Simulation summary

orthorhombic AgF₂ (space group Immm, #71) by DFT-LDA => volume per atom 13 Å³ per atom [experiment: AgF2 (Pbca): volume 13.59 Å³/atom (diffraction)]
WTeO6 (space group R-3) by r²SCAN (remark: doubtful: two programs disagree under PBEsol) => volume per atom 12 Å³ per atom
KNaIn2Cl8 (space group I-4) by r2SCAN+rVV10 => volume per atom 27 Å³ per atom
tetragonal AsGa₃P₂ (space group I-4m2, #119), -2% biaxial strain in the (001) plane by SCAN => volume per atom 21 Å³ per atom
monoclinic La₄O₉Sc₂ (space group Cm, #8) by HSE12s => volume per atom 16 Å³ per atom
monoclinic ordered Zn₀.₅Cd₀.₅S₀.₂₅Se₀.₅Te₀.₂₅ (space group Cm, #8) by r²SCAN => volume per atom 26 Å³ per atom
Ta4Nb3 (space group P6/mmm), -1.2% biaxial strain in the (0001) plane by MACE-MPA-0 (machine-learned potential) => volume per atom 19 Å³ per atom
monoclinic Mo₂S₃ (space group P2₁/m, #11) by PBE+D3 => volume per atom 16 Å³ per atom [experiment: volume 16.48 Å³/atom (diffraction)]
glaserite-type K₃LuO₈V₂ by GGA-PBEsol => volume per atom 16 Å³ per atom [experiment: volume 16.07 Å³/atom (293 K, diffraction)]
orthorhombic S₂Sc₂Te (space group Immm, #71), +4.5% biaxial strain in the (100) plane by r²SCAN => volume per atom 27 Å³ per atom
monoclinic Ag₃AlMg (space group P2₁/c, #14) by r²SCAN => volume per atom 17 Å³ per atom
triclinic Br₆CrIn₂Sr (space group P-1, #2) by r2SCAN+U+rVV10 => volume per atom 33 Å³ per atom
tetragonal HfNb₈ (space group I4/mmm, #139) by HSE => volume per atom 18 Å³ per atom
triclinic B₅C₂N₅ (space group P-1, #2) by r²SCAN => volume per atom 9 Å³ per atom
triclinic Cu₅Pt₆ (space group P-1, #2) by r²SCAN => volume per atom 14 Å³ per atom
tetragonal AcBa₁₆Cu₇O₄₈TaTe₇ (space group P4/m, #83) by r2SCAN+U => volume per atom 14 Å³ per atom
hexagonal ordered Hf₀.₇₅Ti₀.₂₅ (space group P6₃/mmc, #194) by r²SCAN => volume per atom 21 Å³ per atom
Sr5La19Bi3S29 (space group P1) by r²SCAN => volume per atom 25 Å³ per atom
rhombohedral ordered Mg₀.₂Cd₀.₈S₀.₆Te₀.₄ (space group R3m, #160) by GGA-PBEsol => volume per atom 28 Å³ per atom
orthorhombic CuO₃V (space group Pnma, #62) by r2SCAN+U => volume per atom 13 Å³ per atom
BiSb (space group Imm2) by r2SCAN+rVV10 => volume per atom 33 Å³ per atom
NiIrS4 (space group P21/c) by r²SCAN => volume per atom 15 Å³ per atom
tetragonal InIr₂La₂ (space group P4/mbm, #127) by r²SCAN => volume per atom 24 Å³ per atom
trigonal Cl₆CsKPb (space group P312, #149) by r2SCAN+rVV10 => volume per atom 37 Å³ per atom